DFT results

r2SCAN run on TlCaSr4Ge2 (No. 140) finished: ΔE_f = -0.62 eV per atom
r2SCAN, for the best-conducting or the mean polarisation run on AuMgCa (No. 62) finished: lowest plasmon energy ħω_p (highest-conductivity or averaged polarization) = 4.24 eV
r2SCAN run on KSi2N3 (No. 15) finished: ΔE_f = -1.13 eV per atom
PBE run on ZrCl (No. 166) finished: V/N = 25.6 Å³/atom [experimental value: volume 22.37 Å³/atom (diffraction)]
MACE-MPA-0 (machine-learned potential) run on KAlMo2O8 (P-3m1), (10-10) surface, 9.7 Å film finished: surface formation energy = 1.64 J m-2
r2SCAN run on ScLiS2 (No. 166) finished: V/N = 17.9 Å³/atom
r2SCAN run on PtBaSi (No. 198) finished: density = 8.04 g/cm^3, energy relative to competing phases = -170 meV per atom, cohesive energy = 5.21 eV per atom, density of states at the Fermi energy = 0.21 per eV per atom
HSE06 run on BaZnF4 (Cmc21) finished: bulk modulus K at the HSE06 level = 61 GPa, shear modulus (HSE06) = 26 GPa, Young's modulus calculated with HSE06 = 67 GPa
PBEsol run on zinc-blende ZnSe (F-43m), at 1 GPa (remark: without LO-TO splitting) finished: top zone-centre optical mode = 217 1/cm [experimental value: ZnSe (zinc blende, F-43m) at ambient pressure: highest zone-centre phonon 205 cm⁻¹ (powder, 300 K, Raman scattering)]
HSE06@PBE run on Bi2Mg2Ba (No. 164) finished: computed E_g = 1.21 eV
RPBE run on silver subfluoride (Ag2F) finished: V/N = 16.6 Å³/atom [experimental value: volume 14.56 Å³/atom (diffraction)]
r2SCAN+rVV10 run on Na3Ge2Cl7 (No. 1) finished: V/N = 26.0 Å³/atom
PBEsol+DMFT at 600 K with no U on the anions and a fixed double counting, paramagnetic run on NbCo3N4 (No. 215), double counting: fixed, kelvin: 600 finished: computed paramagnetic-phase band gap from dynamical mean-field theory = 0.0 eV, effective mass enhancement from dynamical mean-field theory = 1.9, Sommerfeld coefficient γ per formula unit from DMFT = 46.5 mJ/(mol K²), largest persistent on-site moment along one axis in the paramagnetic DMFT solution = 0.7 μ_B, largest instantaneous local magnetic moment along one axis from DMFT = 1.69 μ_B
r2SCAN run on δ-SnAu (No. 194) finished: V/N = 23.0 Å³/atom [experimental value: volume 22.35 Å³/atom (diffraction)]
r2SCAN run on CsPd3HgS2 (R-3m) finished: magnetization M = 0.00 μB per atom
r2SCAN+U run on FeCa4O5 (No. 12) finished: maximum local magnetic moment = 3.52 μ_B, magnetization = 0.00 T